Compound & Symmetry & System & Method & Remark & Result & experiment \\
\hline
cesium sodium lanthanum bromide CsNa$_{2}$LaBr$_{6}$ & R3, No. 146 & - & HSE06+BSE & doubtful & binding energy of the lowest zero-momentum exciton 1.706 eV; energy of the first bright exciton 3.923 eV; refractive index at 589 nm including excitonic effects 1.883 & - \\
SrBi2TiO6 & R3 & - & HSE06+BSE & - & binding energy of the lowest zero-momentum exciton 0.603 eV; energy of the first bright exciton 3.466 eV; E$_{onset}$ (α = 10 μm⁻¹) 3.342 eV; R at 589 nm 19.39 %; index of refraction at 589 nm 2.574 & - \\
BaSrGa2F10 & Imm2 & - & HSE06+BSE & - & binding energy of the lowest zero-momentum exciton 1.849 eV; energy of the first bright exciton 5.864 eV; refractive index at 589 nm including excitonic effects 1.483 & - \\
CO$_{2}$-III & - & - & HSE06+BSE & - & binding energy of the lowest zero-momentum exciton 4.895 eV; refractive index at 589 nm including excitonic effects 1.503 & CO2 (cubic): refractive index 1.4 (at 589 nm, solid CO2) \\
C6H16Al2Cl4N2 & P-1 & - & HSE06+BSE & - & binding energy of the lowest zero-momentum exciton 1.705 eV; energy of the first bright exciton 5.826 eV; refractive index at 589 nm including excitonic effects 1.694 & - \\
COSe & R3m, No. 160 & 2 GPa & HSE06+BSE & - & binding energy of the lowest zero-momentum exciton 2.500 eV; energy of the first bright exciton 4.220 eV & - \\
ZrSeHBr & R3m, No. 160 & - & G0W0+BSE & - & binding energy of the lowest zero-momentum exciton 0.287 eV; energy of the first bright exciton 2.901 eV; refractive index at 589 nm including excitonic effects 2.985 & - \\
Zr$_{2}$GeTiO$_{8}$ & I$\bar{4}$, No. 82 & - & HSE06+BSE & - & binding energy of the lowest zero-momentum exciton 0.707 eV; energy of the first bright exciton 4.465 eV; refractive index at 589 nm including excitonic effects 2.315 & - \\
CBrN & Pmmn, No. 59 & 2 GPa & HSE06+BSE & - & binding energy of the lowest zero-momentum exciton 1.790 eV; energy of the first bright exciton 4.514 eV; refractive index at 589 nm including excitonic effects 1.892 & - \\
barium hafnium zirconium oxide Ba$_{2}$HfZrO$_{6}$ & P4/mmm, No. 123 & - & HSE06+BSE & - & binding energy of the lowest zero-momentum exciton 0.491 eV; refractive index at 589 nm including excitonic effects 2.231 & - \\
He & P63/mmc & at 1.5 GPa & HSE06+BSE & - & binding energy of the lowest zero-momentum exciton 5.330 eV; energy of the first bright exciton 16.26 eV; refractive index at 589 nm including excitonic effects 1.179 & - \\
K4SeSO6 & P3m1 & (0001)-plane biaxial strain: -1% & HSE06+BSE & - & binding energy of the lowest zero-momentum exciton 2.028 eV; energy of the first bright exciton 4.176 eV; refractive index at 589 nm including excitonic effects 1.730 & - \\
sodium hafnium fluoride Na$_{2}$HfF$_{6}$ & P$\bar{3}$1m, No. 162 & - & HSE06+BSE & - & binding energy of the lowest zero-momentum exciton 3.463 eV; energy of the first bright exciton 6.905 eV; refractive index at 589 nm including excitonic effects 1.501 & - \\
TeSeO4 & Ima2 & - & HSE06+BSE & - & binding energy of the lowest zero-momentum exciton 0.573 eV; energy of the first bright exciton 3.889 eV; refractive index at 589 nm including excitonic effects 2.297 & - \\
scandium lead titanium oxide Sc$_{2}$PbTiO$_{6}$ & R3, No. 146 & - & HSE06+BSE & - & binding energy of the lowest zero-momentum exciton 0.600 eV; energy of the first bright exciton 3.359 eV; refractive index at 589 nm including excitonic effects 2.467 & - \\
TaPO$_{5}$ & P4/nmm, No. 129 & 5 GPa & HSE06+BSE & - & binding energy of the lowest zero-momentum exciton 1.219 eV; energy of the first bright exciton 4.995 eV; refractive index at 589 nm including excitonic effects 2.102 & - \\
rubidium iodide RbI & F$\bar{4}$3m, No. 216 & - & HSE06+BSE & - & binding energy of the lowest zero-momentum exciton 1.329 eV; energy of the first bright exciton 3.534 eV; refractive index at 589 nm including excitonic effects 1.735 & RbI (Fm-3m): refractive index 1.6474 (at 589.3 nm); RbI (phase not stated): exciton binding energy 0.58 eV (10 K) \\
Na$_{2}$CaGeCl$_{6}$ & R3, No. 146 & 0.5 GPa & HSE06+BSE & - & binding energy of the lowest zero-momentum exciton 0.859 eV; energy of the first bright exciton 4.243 eV; refractive index at 589 nm including excitonic effects 2.016 & - \\
cesium beryllium oxide Cs$_{2}$BeO$_{2}$ & I4/mmm, No. 139 & - & G0W0+BSE & - & binding energy of the lowest zero-momentum exciton 0.792 eV; refractive index at 589 nm including excitonic effects 1.730 & - \\
lithium tantalum oxide Li$_{7}$TaO$_{6}$ & R3, No. 146 & +4.5% shear deformation between [11$\bar{2}$0] and [1$\bar{1}$00] & HSE06+BSE & - & binding energy of the lowest zero-momentum exciton 1.875 eV; energy of the first bright exciton 4.724 eV; refractive index at 589 nm including excitonic effects 1.953 & - \\
YOF & R$\bar{3}$m, No. 166 & using the BiOF cell parameters & G0W0+BSE & - & binding energy of the lowest zero-momentum exciton 1.232 eV; refractive index at 589 nm including excitonic effects 1.890 & unstrained YOF (orthorhombic): refractive index 1.76 (at 589 nm) \\
HfZrSi2O8 & I-4 & - & HSE06+BSE & - & binding energy of the lowest zero-momentum exciton 0.909 eV; energy of the first bright exciton 5.381 eV; refractive index at 589 nm including excitonic effects 2.088 & - \\